## 2H-MoTe2 (P63/mmc)
r²SCAN+rVV10 results
bulk elastic modulus: 40 GPa
experimental value: bulk modulus 39.41 GPa (powder, synchrotron X-ray diffraction in a diamond anvil cell)

## rhombohedral S6ScY3 (R-3)
r²SCAN+rVV10 results
bulk elastic modulus: 74 GPa

## monoclinic S2Se3Y4 (C2/m)
r²SCAN+rVV10 results
bulk elastic modulus: 62 GPa

## triclinic AgKSSeZn (P-1)
PET-MAD-S 1.6 (machine-learned potential) results
bulk elastic modulus: 23 GPa

## triclinic MoNb6Ti2 (P-1)
r2SCAN results
bulk elastic modulus: 165 GPa

## Ti3SnO8 (P2)
r2SCAN results
bulk elastic modulus: 217 GPa

## orthorhombic Ba5In2 (Ibam)
r2SCAN results
bulk elastic modulus: 16 GPa

## tetragonal CrPt6Ti (P4/mmm)
r2SCAN results
bulk elastic modulus: 245 GPa

## tetragonal Bi2La4O (I4/mmm)
r2SCAN results
bulk elastic modulus: 63 GPa

## hexagonal C2GaInMn4 (P-6m2)
r2SCAN results
bulk elastic modulus: 147 GPa

## tetragonal AuHf (P4/nmm)
PBEsol results
bulk elastic modulus: 159 GPa

## cubic GaRhSn (F-43m)
r2SCAN results
bulk elastic modulus: 118 GPa

## orthorhombic SbSnTa (Fddd)
r2SCAN results
bulk elastic modulus: 119 GPa

## Mg2PSe (R3m)
r2SCAN results
bulk elastic modulus: 68 GPa

## cubic Be3HgSe4 (P-43m)
SevenNet-0 (machine-learned potential) results
bulk elastic modulus: 67 GPa

## MgZn2BeO4 (I-42m)
r2SCAN results
bulk elastic modulus: 158 GPa

## hexagonal Ga3Nb2Ni (P63/mmc)
r2SCAN results
bulk elastic modulus: 178 GPa

## orthorhombic CuInTe2 (Pmn21)
r²SCAN+rVV10 results
bulk elastic modulus: 50 GPa
experimental value: CuInTe2 (chalcopyrite, I-42d): bulk modulus 45.4 GPa

## monoclinic Fe2Pd5 (C2/c)
EAM (force field) results
bulk elastic modulus: 186 GPa

## orthorhombic AlIn2PdRh2Zr3 (Amm2)
r2SCAN results
bulk elastic modulus: 138 GPa

## monoclinic As2BaP (C2)
r²SCAN+rVV10 results
bulk elastic modulus: 43 GPa

## hexagonal Hf2NTl (P63/mmc)
PET-OMat-S (machine-learned potential) results
bulk elastic modulus: 136 GPa

## tetragonal Al4CdMgY6 (P4/mmm)
r2SCAN results
bulk elastic modulus: 60 GPa

## tetragonal ordered Ga0.5Al0.5Sb (P-4m2)
r²SCAN+rVV10 results
bulk elastic modulus: 57 GPa

## trigonal Ag7Al4Mg (P-3m1)
r2SCAN results
bulk elastic modulus: 100 GPa

## tetragonal BLaPd3 (P4mm)
r2SCAN results
bulk elastic modulus: 142 GPa

## double perovskite Ba2HoO6Ta
r2SCAN results
bulk elastic modulus: 156 GPa

## hexagonal AtLi (P63/mmc)
r²SCAN+rVV10 results
bulk elastic modulus: 21 GPa

## orthorhombic Er2Si4Ta2Ti (Pnma)
r2SCAN results
bulk elastic modulus: 146 GPa

## rhombohedral H4In4KRb3Sb4 (R3m)
PET-OMat-S (machine-learned potential) results
bulk elastic modulus: 20 GPa

## trigonal Cd3Cl3P (P-3m1)
r²SCAN+rVV10 results
bulk elastic modulus: 42 GPa

## cubic HfInIrRu (F-43m)
r2SCAN results
bulk elastic modulus: 215 GPa